DFT results

Crystal  Space group  Theory  Bulk modulus K [GPa]  lab value
BaMgF4  Cmc21  PBEsol, Reuss's bound, as under hydrostatic pressure  57  bulk modulus 60.65 GPa (orthorhombic, 293 K, adiabatic, Hill average of single-crystal constants, ultrasonic pulse)
PdInIrO6  P-31c  r²SCAN  175  -
SrZnS2  Pnma  r²SCAN  56  -
hexagonal tungsten mononitride  P-6m2  r²SCAN  401  bulk modulus 342 GPa (powder, hydrostatic volume compression)
Ba3Sr4Au4  Immm  r²SCAN  26  -
Co2FeAl  Fm-3m  r²SCAN  205  -
Tl2Te2O5  P21/c  r2SCAN+rVV10  24  -
ZnSnCl6  R-3  PET-MAD-S 1.6+D3(BJ) (machine-learned potential)  39  -
Ba2PdZrO6  Fm-3m  r²SCAN  165  -
kappa-Zr9Mo4Fe  -  r²SCAN  121  -
Sr2GeO4  P21/c  r²SCAN  88  -
La2Ga3Sn3  Pmmm  r²SCAN  59  -
Y2CoNi3Si4  P-4m2  r²SCAN  147  -
TaMoB4  Immm  r²SCAN  316  -
Cd4BeS5  I-4m2  PBEsol  66  -
Ca3Ni4Sn4  I-43m  r²SCAN  80  -